Simulation summary

crystal	space group	case	functional	remark	result	experimental value
rubidium lithium palladium chloride RbLiPdCl6	P312	-	HSE06	-	calculated direct band gap 2.84 eV; calculated energy gap including spin-orbit interaction 2.79 eV	-
Rb3LiCe2S6	C2/m	-	r2SCAN+rVV10	-	calculated direct band gap 1.55 eV	-
kukharenkoite-(La) (Ba2LaC3O9F)	-	-	HSE06	-	calculated direct band gap 6.80 eV; calculated energy gap including spin-orbit interaction 6.54 eV	-
C8H18O12U	P-1	-	HSE06	-	calculated direct band gap 4.58 eV; calculated energy gap including spin-orbit interaction 4.41 eV; calculated smallest direct gap including spin–orbit coupling (SOC) 4.41 eV	-
K2PtTeSe	Imm2	-	HSE06	-	calculated direct band gap 2.38 eV; calculated energy gap including spin-orbit interaction 1.74 eV; calculated smallest direct gap including spin–orbit coupling (SOC) 2.20 eV	-
silver tantalum telluride Ag3TaTe4	P-43m	-	HSE06	-	calculated direct band gap 2.32 eV	-
HgFe(SCN)4	I-4	-	HSE06	-	calculated direct band gap 2.51 eV; calculated energy gap including spin-orbit interaction 2.43 eV	-
cesium silver bismuth bromide (Cs2AgBiBr6)	Fm-3m	r2SCAN+rVV10 optimized structure	HSE06	-	calculated direct band gap 3.20 eV	Cs2AgBiBr6 (Fm-3m): smallest direct gap 2.5 eV (film, optical absorption)
K2NiZr2F12·6H2O	P21/c	-	HSE06	-	calculated direct band gap 6.57 eV	-
rubidium technetium fluoride RbTcF8	P4/nmm	-	HSE06	-	calculated direct band gap 2.62 eV; calculated energy gap including spin-orbit interaction 2.58 eV	-
iridium copper cadmium hydride IrCuCdH6	C2	-	HSE06	-	calculated direct band gap 2.96 eV; calculated energy gap including spin-orbit interaction 1.80 eV; calculated smallest direct gap including spin–orbit coupling (SOC) 2.82 eV	-
Cs2B12Br12	R-3	-	HSE06	-	calculated direct band gap 3.97 eV; calculated energy gap including spin-orbit interaction 3.87 eV	-
lithium cerium bismuth sulfide LiCeBiS4	Imma	-	r2SCAN+rVV10	-	calculated direct band gap 0.88 eV; calculated energy gap including spin-orbit interaction 0.75 eV	-
Sr2AgHgCdV3O12	Ibca	-	HSE06	-	calculated direct band gap 3.58 eV	-
Hg3In4Cl4	Amm2	-	HSE06	-	calculated direct band gap 1.11 eV; calculated energy gap including spin-orbit interaction 0.83 eV; calculated smallest direct gap including spin–orbit coupling (SOC) 1.02 eV	-
Mn5W(PO4)6	P1	-	HSE06	-	calculated direct band gap 1.94 eV; calculated energy gap including spin-orbit interaction 1.66 eV	-
SrGa2O4	P21/c	-	HSEsol	-	calculated direct band gap 4.96 eV	-
yttrium zinc gold oxide YZn2AuO4	P-3m1	-	HSE06	-	calculated direct band gap 3.58 eV; calculated energy gap including spin-orbit interaction 2.55 eV	-
dysprosium chloride (DyCl3)	Cmcm	-	r2SCAN+rVV10	4f levels left out	calculated direct band gap 4.12 eV	-
C8H19AlCl2N2	P21	-	HSE06	-	calculated direct band gap 5.46 eV; calculated energy gap including spin-orbit interaction 5.38 eV	-
Cs6H2ClF3	C2/m	-	HSE06	-	calculated direct band gap 4.54 eV; calculated energy gap including spin-orbit interaction 4.46 eV	-
Mg2PuOsO8	Cmmm	-	HSE06	-	calculated direct band gap 1.39 eV	-
CuAsTe2	Pnma	-	HSE06	-	calculated direct band gap 0.84 eV; calculated energy gap including spin-orbit interaction 0.55 eV; calculated smallest direct gap including spin–orbit coupling (SOC) 0.70 eV	-
Ag2ZnI4	I-42m	-	HSE06	-	calculated direct band gap 3.18 eV; calculated energy gap including spin-orbit interaction 2.87 eV; calculated smallest direct gap including spin–orbit coupling (SOC) 2.87 eV	-
tripotassium hydrogen diselenate (K3HSe2O8)	C2/c	-	HSE06	-	calculated direct band gap 5.95 eV; calculated energy gap including spin-orbit interaction 5.96 eV	-
Na2C2O4N8·3H2O	C2	-	HSE06	-	calculated direct band gap 2.95 eV; calculated energy gap including spin-orbit interaction 2.91 eV	-
lead diselenide (PbSe2)	I4/mcm	-	HSE06	-	calculated direct band gap 0.73 eV; calculated energy gap including spin-orbit interaction 0.00 eV	-
scandium(III) selenide (Sc2Se3)	P21/m	-	r2SCAN+rVV10	-	calculated direct band gap 1.29 eV	Sc2Se3 (Fddd): band gap 2.13 eV
Sr4Ru6O18Cl	I23	-	HSE06	-	calculated direct band gap 0.61 eV	-
Y2NBrCl2	C2/m	-	r2SCAN+rVV10	-	calculated direct band gap 2.69 eV	-
C17H20O3	P-1	-	HSE06	-	calculated direct band gap 4.20 eV; calculated energy gap including spin-orbit interaction 4.20 eV	-
C8H18Cl2Cu2S2	P21/c	-	HSE06	-	calculated direct band gap 4.77 eV; calculated energy gap including spin-orbit interaction 4.72 eV	-